A15 V3Si (Pm-3n): calculated and measured properties

C11
- calculated, PET-OMAD-S (machine-learned potential): 315.1 GPa
- calculated, optB88-vdW: 226 GPa
- calculated, rev-vdW-DF2: 237 GPa
- calculated, SevenNet-l3i5 (machine-learned potential): 249 GPa
- calculated, revPBE: 236 GPa
- calculated, DFT (PBEsol): 247.2 GPa
- calculated, DFT-LDA: 246 GPa
- calculated, hybrid DFT (HSE06): 312 GPa
- calculated, AM05: 252 GPa
- calculated, r2SCAN+D4: 343 GPa
- calculated, DFT (r2SCAN): 246.8 GPa
- calculated, DFT (PBE): 239 GPa
- calculated, PET-OMat-S (machine-learned potential): 241.9 GPa
- calculated, BEEF-vdW: 250 GPa
- measured: 233.6 GPa (single crystal, 77 K, ultrasonic)
- measured: 287.3 GPa (A15, single crystal, 298 K)

Bulk modulus
- calculated, r2SCAN+D4: 210 GPa
- calculated, DFT (PBE): 196 GPa
- calculated, AM05: 213 GPa
- calculated, DFT (r2SCAN): 206 GPa
- calculated, vdW-DF3-opt2: 205 GPa
- calculated, rVV10: 197 GPa
- calculated, B3LYP: 189 GPa
- calculated, optB88-vdW: 197 GPa
- calculated, LAK: 194 GPa
- calculated, optB86b-vdW: 204 GPa
- calculated, DFT-LDA: 224 GPa
- calculated, RPBE: 186 GPa
- calculated, rev-vdW-DF2: 202 GPa
- calculated, DFT (PBEsol): 208.6 GPa
- measured: 176.37 GPa (298 K, adiabatic)
- measured: 177 GPa
- measured: 176 GPa (300 K)

Poisson's ratio
- calculated, PBE+D3: 0.374
- calculated, revTPSS: 0.375
- calculated, BEEF-vdW: 0.374
- calculated, PET-OMAD-S (machine-learned potential): 0.302
- calculated, vdW-DF-cx: 0.393
- calculated, r2SCAN+D3: 0.314
- calculated, DFT (PBEsol): 0.407
- calculated, B3LYP: 0.389
- calculated, DFT (PBE): 0.382
- calculated, DFT (r2SCAN): 0.404
- calculated, SevenNet-l3i5 (machine-learned potential): 0.364
- calculated, DFT-LDA: 0.408
- calculated, hybrid DFT (HSE06): 0.355
- calculated, r2SCAN+D4: 0.315
- measured: 0.298